Calculated properties

BiSnSe₃ in P2₁/m, monoclinic by r²SCAN+rVV10 => mean Bader charge on bismuth atoms 1.10 e, mean Bader charge on tin atoms 1.11 e, mean Bader charge on selenium atoms -0.74 e
NaCu₄S₄ in P-3m1, trigonal by isotropic Eliashberg theory in r²SCAN => r2SCAN superconducting transition temperature from isotropic Eliashberg theory including any spin-orbit correction 0.0 K
PdAg in Pmmn by r2SCAN => ε″ (interband, 3 eV) 10, ε″ (interband, 5 eV) 4.6
SrCu₄As₂ in R-3m, rhombohedral, CB electrons by HSE06 + spin-orbit coupling => Seebeck coefficient S at T = 900 K and doping concentration 1e+18 cm⁻³ -21 uV/K, Seebeck coefficient S at T = 900 K and doping concentration 1e+19 cm⁻³ -21 uV/K, Seebeck coefficient S at T = 900 K and doping concentration 1e+20 cm⁻³ -22 uV/K, Seebeck coefficient S at T = 900 K and doping concentration 1e+21 cm⁻³ -27 uV/K
Mg₂CdO₃ in P-3m1, trigonal, 300 K by r2SCAN => cubic-to-harmonic force ratio in percent at classical thermal displacements 16, 100 × τ_4ph⁻¹/τ_total⁻¹ for heat-carrying modes 7, wave-like tunneling share of κ_L in percent 4
Fe8Co2Ge in C2/m by r2SCAN => average atomic basin volume of iron from Bader analysis 11.4 Å3, average atomic basin volume of cobalt from Bader analysis 11.8 Å3, average atomic basin volume of germanium from Bader analysis 14.7 Å3
Hf₂Pt₂AlSb in I-42d, tetragonal by PET-OMat-S (machine-learned potential) => modulus of rigidity (Hill average) 63.65 GPa, Hill-averaged Young's modulus 166.8 GPa, stiffness matrix element C11 221.5 GPa, stiffness matrix element C12 113.6 GPa, stiffness matrix element C13 109.1 GPa, stiffness matrix element C33 213.9 GPa
TiPt₂S₆ in R-3, rhombohedral by B3PW91 => calculated energy gap 2.22 eV
α-lithium orthoborate, Zn_Li, on the 4e position, fractional coordinates 0.22, 0.02, 0.89 by HSE06 => trap level E_t − E_v (+/-) 5.35 eV, trap depth E_c − E_t (+/-) 1.92 eV, trap level E_t − E_v (-/3-) 6.75 eV, trap depth E_c − E_t (-/3-) 0.52 eV
Rh₂Ge/Ge(111) stack by r2SCAN => interfacial energy per unit area (γ_int) 0.52 J/m²
2H-MoS2 in P63/mmc, N on S's site next to Se on S's site by r2SCAN (remark: N_S–Se_S(-1) has its parts in two layers) => E_b (positive = bound) for (N_S-Se_S)⁻ from N_S⁻ + Se_S⁰ 0.03 eV
cubic antiperovskite manganese copper nitride, Cuᵢ migration, path: the easiest that leads in all three directions by r²SCAN on a learned potential's paths => activation energy for migration in all three dimensions 1.02 eV
VNi₅ in C2/m, monoclinic, +1% [001] uniaxial strain by PBEsol => lowest optical-branch frequency at the BZ center (negative for an imaginary mode) 183.3 cm^-1
CdB₂GeO₆ in R-3, rhombohedral by SevenNet-0 (machine-learned potential) => B_0 135 GPa
GaS on WTe2 by r²SCAN+rVV10 with HSE06 band edges => barrier height for electrons going from WTe₂ to GaS 0.0563 eV
scheelite-type scandium vanadate by HSE06 => calculated energy gap 3.98 eV; vs expt.: ScVO4 (I41/amd): optical gap 3.49 eV (77 K, lowest band of the luminescence excitation spectrum)
AgCu2TaS4 in I-42m by r²SCAN shifted to the HSE06 gap => calculated optical absorption onset relative to E_g 0.32 eV, direct-transition absorption onset at α = 10 × 10⁴ cm⁻¹ 2.43 eV, α at 589 nm (direct transitions only) 2.8 per μm, ideal PCE at 0.5 μm absorber thickness (direct transitions only) 20.6 %
In₃AsSe₆ in P-1, triclinic, Sn_In, 2i position, fractional coordinates 0.04, 0.17, 0.12 by r²SCAN+rVV10 with HSE06 band edges => unpaired electron count at charge +1 0.00, unpaired electron count at charge 0 1, unpaired electron count at charge -1 0.00
Au6Cu5 in Immm, (001) surface, 11.8 Å film by HSE06 => electronic density of states near the Fermi level (within about 0.2 eV) 0.228 states/eV per atom
MgInAlS₄ in R3m, rhombohedral by r2SCAN => E_f -1.18 eV atom⁻¹
Ag2ZnGeSe4 in I-4, Ge vacancy, in the growth that favours it most by r²SCAN with HSE06 band edges (remark: further charges may be stable) => defect formation energy ΔH_D,q (q = +2, E_F = E_V) 1.31 eV, defect formation energy ΔH_D,q (q = +1, E_F = E_V) 1.69 eV, defect formation energy ΔH_D,q (q = 0, E_F = E_V) 2.19 eV, defect formation energy ΔH_D,q (q = -1, E_F = E_V) 3.23 eV, defect formation energy ΔH_D,q (q = -2, E_F = E_V) 4.30 eV, defect formation energy ΔH_D,q (q = -3, E_F = E_V) 5.65 eV
WCo₂ in Fd-3m, cubic, non-spin-polarized by PBEsol => electronic density of states near the Fermi level (within about 0.2 eV) 1.653 states/eV per atom, energy relative to the ferromagnetically initialized state 0.26 meV per Co atom
SrCa₃Rh in P-1, triclinic by r2SCAN => stiffness coefficient c11 35.3 GPa, stiffness coefficient c12 13.9 GPa, stiffness coefficient c13 12.9 GPa, stiffness coefficient c22 43.6 GPa, stiffness coefficient c23 10.1 GPa, stiffness coefficient c33 42.2 GPa
TaCu₂In in Fm-3m, cubic by HSE06 => atomic volume 15.4 Å3/atom